DFT results

[r2SCAN meta-GGA] tetragonal AuCuPdMn [I-4m2]: formation energy per atom = -0.32 eV/atom
[r2SCAN meta-GGA] monoclinic PdP4 [C2/c]: formation energy per atom = -0.18 eV/atom
[r2SCAN meta-GGA] monoclinic Ga2CoY8 [C2/m]: formation energy per atom = -0.25 eV/atom
[r2SCAN meta-GGA] orthorhombic IrMoTi3 [Cmcm]: formation energy per atom = -0.56 eV/atom
[r²SCAN+rVV10] trigonal PdAgLiBr6 [P-31c]: formation energy per atom = -0.65 eV/atom
[r2SCAN meta-GGA] orthorhombic NaMgH3 (sodium magnesium hydride) [Pnma]: formation energy per atom = -0.30 eV/atom [experiment: formation enthalpy = -145 kJ/mol (from hydrogen's equilibrium pressures)]
[SevenNet-l3i5 (machine-learned potential)] tetragonal Ni2VZrGe4 [P4mm]: formation energy per atom = -0.44 eV/atom
[r2SCAN meta-GGA] tetragonal FeTa5 [P4/mmm]: formation energy per atom = 0.00 eV/atom
[r2SCAN meta-GGA] tetragonal Zn2CdMgS4 [I-4]: formation energy per atom = -1.09 eV/atom
[r2SCAN meta-GGA] rhombohedral CuCAsS [R3m]: formation energy per atom = 0.65 eV/atom
[r2SCAN meta-GGA] rhombohedral SrBa2Ge2 [R-3]: formation energy per atom = -0.64 eV/atom
[HSEsol] Cu3Al20Sb21 [P3]: formation energy per atom = -0.20 eV/atom
[r²SCAN+rVV10] monoclinic In2Se3 (indium sesquiselenide) [C2/m], non-spin-polarized: formation energy per atom = -0.63 eV/atom [experiment: In2Se3 (SOL-A): formation enthalpy = -78 kcal/mol (298 K)]
[r²SCAN+U] monoclinic Co2K6O7 [P21/c]: formation energy per atom = -1.46 eV/atom
[r²SCAN+rVV10] monoclinic Bi2In3Ba [C2/m]: formation energy per atom = -0.39 eV/atom
[PET-OMat-S (machine-learned potential)] W2Mo2Si7Ge [I4mm]: formation energy per atom = -0.35 eV/atom